cubic Pt₃Al, -2.4% biaxial strain in the (001) plane by HSE06 (remark: without LO-TO splitting) -> highest zone-center phonon frequency 238 cm⁻¹
HfPdCuGa in F-43m by vdW-DF2 (remark: without LO-TO splitting) -> highest zone-center phonon frequency 135 cm⁻¹
GeBi₂S₄ in R3̄m by LDA (remark: without LO-TO splitting) -> highest zone-center phonon frequency 273 cm⁻¹
Ba₅Ru₂O₁₀ in C222₁ by r2SCAN (remark: without LO-TO splitting) -> highest zone-center phonon frequency 734 cm⁻¹
LaRh₂P₂ in P4/nmm by r2SCAN (remark: without LO-TO splitting) -> highest zone-center phonon frequency 362 cm⁻¹
CdPtF₆ in R3̄ by r2SCAN (remark: without LO-TO splitting) -> highest zone-center phonon frequency 613 cm⁻¹
Au2HgGeS2Te2 in C2, on the lattice of Ag2HgGeS2Te2 by r2SCAN (remark: without LO-TO splitting) -> highest zone-center phonon frequency 354 cm⁻¹
CaSbO₂Cl in P2₁/m, +1% biaxial strain in the (001) plane by r2SCAN (remark: without LO-TO splitting) -> highest zone-center phonon frequency 651 cm⁻¹
ZnAl₂SiP₄ in I4̄2m, on the lattice of ZnGa2SiP4 by MACE-MPA-0+D3(BJ) (machine-learned potential) (remark: without LO-TO splitting) -> highest zone-center phonon frequency 452 cm⁻¹
MgCdSi₂P₄ in I4̄ by PBEsol (remark: without LO-TO splitting) -> highest zone-center phonon frequency 477 cm⁻¹
Ba₃W₂O₉ in R3̄c by r2SCAN (remark: without LO-TO splitting) -> highest zone-center phonon frequency 866 cm⁻¹
In₄Bi in P3̄m1, +1.6% uniaxial strain along [1-100], other dimensions held by PBEsol (remark: without LO-TO splitting) -> highest zone-center phonon frequency 113 cm⁻¹
ScTe in P6̄m2 by PET-OMAD-S (machine-learned potential) (remark: without LO-TO splitting) -> highest zone-center phonon frequency 226 cm⁻¹
V₅Pt in Cmmm by HISS (remark: without LO-TO splitting) -> highest zone-center phonon frequency 329 cm⁻¹
CuAsF₅ in C2/c by r²SCAN+rVV10 (remark: without LO-TO splitting) -> highest zone-center phonon frequency 654 cm⁻¹
BaNiF₄ in Cmc2₁ by r²SCAN+U (remark: without LO-TO splitting) -> highest zone-center phonon frequency 503 cm⁻¹
Co₂NbSi₂ in I4/mmm, on the lattice of Co2HfSi2 by HSE06 (remark: without LO-TO splitting) -> highest zone-center phonon frequency 539 cm⁻¹
Sn₅GeSe₆ in C2/m by PET-MAD-S 1.6 (machine-learned potential) (remark: without LO-TO splitting) -> highest zone-center phonon frequency 145 cm⁻¹
Cd₄ZnS₅ in I4̄m2 by HSE06 (remark: without LO-TO splitting) -> highest zone-center phonon frequency 305 cm⁻¹
CaAl6(SO4)4(OH)12 in R-3m by r²SCAN+rVV10 (remark: without LO-TO splitting) -> highest zone-center phonon frequency 3654 cm⁻¹
Na2PbZnF6 in Fm-3m by r2SCAN (remark: without LO-TO splitting) -> highest zone-center phonon frequency 521 cm⁻¹
Hf₂Cr₃Mn in R3̄m by AM05 (remark: without LO-TO splitting) -> highest zone-center phonon frequency 363 cm⁻¹
WTe₂ in R3m by r²SCAN+rVV10 (remark: without LO-TO splitting) -> highest zone-center phonon frequency 244 cm⁻¹
SbSeI in Pnma by r²SCAN+rVV10 (remark: without LO-TO splitting) -> highest zone-center phonon frequency 219 cm⁻¹ [measured: SbSeI (Pnma): highest zone-centre phonon = 206 cm⁻¹ (film, Raman scattering)]
Cd₂Al₂Se₃Te₂ in P3̄m1, on the lattice of Mg2Al2Se3Te2 by HSE06+D3 (remark: without LO-TO splitting) -> highest zone-center phonon frequency 478 cm⁻¹
AgAlSe₂ in P3m1, on the lattice of AgAlS2 by r²SCAN+D3(BJ) (remark: without LO-TO splitting) -> highest zone-center phonon frequency 437 cm⁻¹
In₂NAs in P4̄m2 by PET-OMAD-S (machine-learned potential) (remark: without LO-TO splitting) -> highest zone-center phonon frequency 466 cm⁻¹
cristobalite-type BAsO₄ by r2SCAN (remark: without LO-TO splitting) -> highest zone-center phonon frequency 980 cm⁻¹
Mg₅CdZn₄Sn₂ in I4/mmm, +2.4% biaxial strain in the (001) plane, other dimensions held by r2SCAN (remark: without LO-TO splitting) -> highest zone-center phonon frequency 225 cm⁻¹
Li3BN2 in P21/c by r2SCAN (remark: without LO-TO splitting) -> highest zone-center phonon frequency 1770 cm⁻¹
V₂Sb(PO₄)₃ in C2/c by r²SCAN+U (remark: has imaginary modes; without LO-TO splitting) -> highest zone-center phonon frequency 1218 cm⁻¹
HfPdGeSi in Pmn2₁ by PBEsol (remark: without LO-TO splitting) -> highest zone-center phonon frequency 356 cm⁻¹